Simulation summary

[DFT-HSE06] InAlTe3 (space group Cc) (remark: doubtful): orientationally averaged effective hole mass (harmonic average) = 0.453 m_e
[DFT-r2SCAN] La2ZnGa10(100) slab (space group No. 139), top layer La2ZnGa10, then La2ZnGa10: electron work function = 4.1 eV
[DFT-r2SCAN] Sr7W4O19 (space group No. 12): atomic volume = 13 Å³ per atom
[r2SCAN+rVV10 with HSE06 band edges] cubic Si(110)/tetragonal ZnSnP2(110) heterojunction (remark: not checked against measurements): barrier height for holes going from Si to ZnSnP2 = 0.02 eV, barrier height for electrons going from ZnSnP2 to Si = -0.58 eV
[r2SCAN+rVV10] Ca2CdSb2 (space group No. 62): electron DOS effective mass = 0.61 m_e, effective density of states for electrons at room temperature = 1.2e+19 cm⁻³, energy of the next conduction band above the lowest one = 0.00 eV, effective mass (holes) = 0.29 m_e, mdh* = 0.34 m_e, NV (300 K) = 4.9e+18 cm⁻³
[DFT-r2SCAN] BiScO4(010) slab (space group No. 65), top layer O, then BiScO2, from the bulk band edges: conduction band minimum below the vacuum level = 7.0 eV
[DFT-HSE06] NaCuAsO4 (space group No. 14): size of the largest magnetic moment inside any copper atomic sphere = 0.78 Bohr magnetons
[DFT-r2SCAN] Lu2Zr2O7 (space group C2/m): inverse volume compressibility = 98.3 GPa
[DFT-PBEsol] SnCu2Zn3O6 (space group No. 157): formation enthalpy = -1.1 eV atom⁻¹
[DFT-HSE06] Cs2Re2S5 (space group No. 167): calculated minimum direct band gap = 1.79 eV, bandgap calculated with spin–orbit coupling (SOC) = 1.68 eV, calculated direct gap Eg,dir with spin-orbit coupling included = 1.68 eV
[r2SCAN+rVV10] orthorhombic NH4BF4: electron effective mass along the a axis = 0.60 m_e, conduction-band effective mass along c = 0.60 m_e, electron mass parallel to the b-axis = 0.61 m_e
[DFT-r2SCAN] CaIr3Si2 (space group No. 191): mean Bader charge on calcium atoms = 1.47 e, mean Bader charge on iridium atoms = -1.24 e, mean Bader charge on silicon atoms = 1.12 e
[DFT-r2SCAN] ScPdSn (space group No. 189): ε2 at 0.5 eV excluding the intraband (Drude) term = 35, ε2 at 0.75 eV excluding the intraband (Drude) term = 25, ε2 at 1 eV excluding the intraband (Drude) term = 17, ε2 at 1.25 eV excluding the intraband (Drude) term = 18, ε2 at 1.5 eV excluding the intraband (Drude) term = 17, ε2 at 2 eV excluding the intraband (Drude) term = 17
[r2SCAN+rVV10] hexagonal WS2(0001)/trigonal La2O2S(0001) interface: work of separation = 0.38 J/m2, shortest interatomic distance across the interface = 3.01 angstrom, interface dipole potential step ΔV = 0.20 eV
[DFT-r2SCAN] PdPtF5 (space group No. 15): maximum local spin magnetic moment μ_spin within a sphere = 1.01 Bohr magnetons, energy of the lowest competing magnetic order relative to the lowest altermagnetic order = -89 meV per magnetic atom
[r2SCAN+rVV10] LaCuTeSe (space group No. 14): B0 = 62 GPa
[r2SCAN+rVV10] CdCN2 (cadmium cyanamide) (space group No. 166), +1.5% strain applied along the [11-20] axis: atomic volume = 13 Å³ per atom; vs measured: unstrained CdCN2 (R-3m): volume 13.10 Å³/atom (diffraction)
[r2SCAN+U] NiFe2(PO4)2 (space group No. 4): C46 = -11.1 GPa
[AM05] LiSr2AgP2 (space group No. 187), lattice parameters set to LiBa2AgP2 values: elastic constant C33 = 56.50 GPa, elastic constant C44 = 21.74 GPa, Poisson's ratio (Voigt–Reuss–Hill average) = 0.173, longitudinal sound speed in the polycrystalline material = 4.192 km s⁻¹, S-wave velocity of the polycrystalline material = 2.636 km s⁻¹, ΘD (elastic) = 295.4 K
[DFT-r2SCAN] K3Cr11S18 (space group No. 12): rms vibrational amplitude of S in the a direction at 298 K = 0.080 angstrom, RMS atomic displacement (S, b axis, 298 K) = 0.076 angstrom, √⟨u_c²⟩ of S at 298 K = 0.083 angstrom
[r2SCAN+U] Ba3ZnW2O9 (space group No. 5): distance to the convex hull = 46 meV/atom, mass density = 8.07 g/cm^3
[r2SCAN+rVV10] BaAs3 (space group No. 12): 5d-projected local density of states at the Fermi level per eV per barium atom = 0.034, 4s-projected local density of states at the Fermi level per eV per arsenic atom = 0.006, 4p-projected local density of states at the Fermi level per eV per arsenic atom = 0.056
[rVV10] BiSb3Se6 (space group Pm): lowest optical-branch frequency at the BZ center (negative for an imaginary mode) = 41.32 cm⁻¹
[DFT (LDA)] BaCaPBr (space group No. 166): effective mass of electrons = 0.66 m_e